{"compound": "orthorhombic holmium chromite", "method": "r2SCAN+U", "remark": "4f levels left out", "calculated energy band gap [eV]": 3.00, "experimental value": "band gap = 3.29 eV (powder, UV-Vis diffuse reflectance)"}
{"compound": "GaB3N3As", "space_group": "P3m1", "method": "SevenNet-l3i5 (machine-learned potential)", "lowest zone-center optical phonon frequency (negative if imaginary) [cm⁻¹]": -337.5}
{"compound": "NaMn7O12", "space_group": "Im-3", "method": "DFT-r2SCAN", "cell volume per atom [Å3/atom]": 9.7}
{"compound": "2H-WS2", "space_group": "P63/mmc", "system": "at 600 K", "method": "r2SCAN+rVV10", "median group velocity of heat-carrying phonons along the direction of lowest thermal conductivity [km s⁻¹]": 1.0, "median lifetime of heat-carrying phonons along the direction of lowest thermal conductivity [ps]": 26}
{"compound": "NiTe4O12", "space_group": "P1", "method": "r2SCAN+U shifted to the HSE06 gap", "long-wavelength refractive index": 2.32, "high-frequency dielectric constant": 5.38, "index of refraction at 589 nm": 2.68, "long-wavelength birefringence": 0.178, "birefringence (λ = 589 nm)": 0.519, "direct absorption edge (α = 1 μm⁻¹) [eV]": 1.90}
{"compound": "Zr2Pt2InSb", "space_group": "I-42d", "system": "holes", "method": "r2SCAN + SOC", "remark": "The undoped crystal's own electrons and holes change the coefficient by 10 μV/K or more up to 10¹⁹ per cm³ at 900 K, and the second set's often at heavier doping and lower temperature too. Those values hang on the gap, and on giving electrons and holes the same relaxation time. HSE06 gives these bands a gap of 1.16 eV", "highest power factor normalised by the relaxation time at 300 K [×10¹⁰ W/(m K² s)]": 8.4, "highest power factor normalised by the relaxation time at 600 K [×10¹⁰ W/(m K² s)]": 19, "highest power factor normalised by the relaxation time at 900 K [×10¹⁰ W/(m K² s)]": 26}
{"compound": "Pb3Se2Br2", "space_group": "C2/m", "method": "r2SCAN+rVV10 shifted to the HSE06 gap", "calculated offset of the absorption onset above the band gap [eV]": 0.17, "direct absorption edge (α = 10 μm⁻¹) [eV]": 2.56, "α_direct at λ = 589 nm [per μm]": 2.3, "ideal solar cell efficiency η (thickness L = 0.5 μm, direct absorption) [%]": 23.9}
{"compound": "Cs2NaRhCl6", "space_group": "Fm-3m", "method": "PET-OMat-S (machine-learned potential)", "incompressibility [GPa]": 21}
{"compound": "Na3Ce2TiSe6", "space_group": "C2/m", "method": "r2SCAN+rVV10", "electron effective mass m_n* (density of states) [mₑ]": 1.5, "effective density of states at the conduction band edge at 300 K [per cm³]": 4.7e+19, "energy separation to the next conduction band of the same spin [eV]": 0.08, "opposite-spin CB edge relative to the overall CB minimum [eV]": 0.44, "m_h* [mₑ]": 50, "hole DOS effective mass [mₑ]": 14}
{"compound": "Sn7SSe5Te", "space_group": "R3m", "system": "on the lattice of Pb7SSe5Te", "method": "DFT-r2SCAN", "average nearest-neighbor distance [angstrom]": 2.918, "mean bond length between the Sn site and its 6 nearest neighbours [angstrom]": 3.113}
{"compound": "MnP-type nickel monosilicide", "method": "r2SCAN+D3", "isotropic shear modulus [GPa]": 94.3, "Young's modulus of a randomly oriented polycrystal [GPa]": 242, "isotropic Poisson ratio ν": 0.283, "single-crystal elastic constant C11 [GPa]": 306, "single-crystal elastic constant C12 [GPa]": 182, "single-crystal elastic constant C13 [GPa]": 96.0, "experimental value": "NiSi (Pnma): Young's modulus = 132 GPa (average for polycrystalline thin film)"}
{"compound": "CaCr2Al20", "space_group": "Fd-3m", "method": "DFT-r2SCAN", "remark": "without LO-TO splitting", "highest-frequency Γ mode without LO–TO splitting [cm⁻¹]": 417}
{"compound": "Ca3CuSi3", "space_group": "C2/m", "method": "DFT-r2SCAN", "second-order elastic constant C44 [GPa]": 53.6, "second-order elastic constant C55 [GPa]": 38.1, "second-order elastic constant C66 [GPa]": 44.2, "second-order elastic constant C15 [GPa]": 13.4, "second-order elastic constant C25 [GPa]": -0.3, "second-order elastic constant C35 [GPa]": 13.4}
{"compound": "CuMg2AlSe4", "space_group": "I-42m", "system": "holes", "method": "HSE06 + SOC", "Seebeck coefficient at 600 K and a carrier concentration of 1e+18 cm⁻³ [μV/K]": 724, "Seebeck coefficient at 600 K and a carrier concentration of 1e+19 cm⁻³ [μV/K]": 527, "Seebeck coefficient at 600 K and a carrier concentration of 1e+20 cm⁻³ [μV/K]": 334, "Seebeck coefficient at 600 K and a carrier concentration of 1e+21 cm⁻³ [μV/K]": 169}
{"compound": "monolayer SnSe2 on PtTe2", "method": "r2SCAN+rVV10 with HSE06 band edges", "remark": "this method failed a lab check: a barrier's change between two contacts, against spectra", "n-SBH [eV]": 0.173, "p-SBH [eV]": 1.262}
{"compound": "NaLa2USe6", "space_group": "R3", "method": "r2SCAN+rVV10", "calculated E_g^dir [eV]": 1.39, "calculated energy gap including spin-orbit interaction [eV]": 1.19}
{"compound": "La3Pd3Zn8", "space_group": "Immm", "method": "DFT-r2SCAN", "hyperbolic spectral bandwidth Δ(ħω) [eV]": 0.00, "mean interband ε″ (800–2500 nm)": 50}
{"compound": "chalcopyrite ZnSiP2", "space_group": "I-42d", "method": "optB88-vdW", "ΔE_f [eV/atom]": -0.34, "experimental value": "formation enthalpy = -123.9 kJ/mol"}
{"compound": "coronene (C24H12)", "method": "r2SCAN+D3(BJ)", "lowest zone-center optical phonon frequency (negative if imaginary) [cm⁻¹]": 37.01}
{"compound": "Na2Ca3Si6O16", "space_group": "P-1", "system": "Si interstitial (Si_i)", "method": "DFT-HSE06", "ε(+2/+4) − E_v [eV]": 2.80, "E_c − ε(+2/+4) [eV]": 3.29, "ε(−2/−1) − E_v [eV]": 5.33, "E_c − ε(−2/−1) [eV]": 0.76}
{"compound": "Na3Au5S4", "space_group": "Ccc2", "system": "(100) surface", "method": "DFT-r2SCAN", "remark": "perhaps lowered by a distortion", "surface energy per unit area [J/m2]": 0.58}
{"compound": "Hf3PtSe7Te", "space_group": "P3m1", "method": "rev-vdW-DF2", "density [g/cm3]": 7.875, "average nearest-neighbor distance [angstrom]": 2.658, "unit-cell parameter a [angstrom]": 3.771, "c lattice constant [angstrom]": 24.15, "mean bond length between the Pt site and its 6 nearest neighbours [angstrom]": 2.597}
{"compound": "CaHfTaIr2", "space_group": "I-4m2", "method": "DFT-r2SCAN", "incompressibility [GPa]": 149}
{"compound": "BiPdSbO6", "space_group": "P312", "method": "DFT-r2SCAN", "absolute value of eQV_zz/h at the antimony nucleus [MHz]": 77.0, "position of the highest-frequency peak in the antimony NQR spectrum [MHz]": 23.1, "zz component of the O electric-field-gradient tensor in its principal axis system [×10²¹ V/m²]": -12.7, "EFG asymmetry parameter η at the O site": 0.39, "absolute value of eQV_zz/h at the oxygen nucleus [MHz]": 7.86, "position of the highest-frequency peak in the oxygen NQR spectrum [MHz]": 2.29}